Computed values

CuAu-ordered In₀.₅Ga₀.₅P [P4̄m2, #115] by DFT (LDA) => electron effective mass 0.09 mₑ; vs measured: In0.5Ga0.5P (alloy, F-43m): electron mass 0.092 m_e (film, optically detected cyclotron resonance)
Cs₂SnBr₄Cl₂ [I4/mmm, #139] by SCAN => electron effective mass 0.47 mₑ
rhombohedral BN by rVV10 => electron effective mass 0.52 mₑ
ordered Mg₀.₅Hg₀.₅S [P4̄m2, #115] by PBE+D3(BJ) => electron effective mass 0.15 mₑ
LiF by WC => electron effective mass 0.88 mₑ
zinc-blende InP [F-43m], +0.75% biaxial strain in the (001) plane by GLLB-SC => electron effective mass 0.08 mₑ; vs measured: unstrained InP (zincblende, F-43m): electron mass 0.08 m_e (298 K)
ordered Si₀.₅Sn₀.₅ [R3m, #160], -3% biaxial strain in the (0001) plane, other dimensions held by DFT-PBE (remark: doubtful) => electron effective mass 0.23 mₑ
brucite MgH₂O₂ [P3̄m1, #164] by PBEsol+D3(BJ) => electron effective mass 0.49 mₑ
Bi₃SI₃ [P2₁/m, #11] by r²SCAN+rVV10 => electron effective mass 0.29 mₑ
SmMnO3 [Pnma] by DFT-r2SCAN => electron effective mass 1.38 mₑ
BaCaTi₂O₆ [P4/mmm, #123] by DFT (LDA) => electron effective mass 0.55 mₑ
LiAlS2 [P3m1] by DFT-PBE => electron effective mass 0.27 mₑ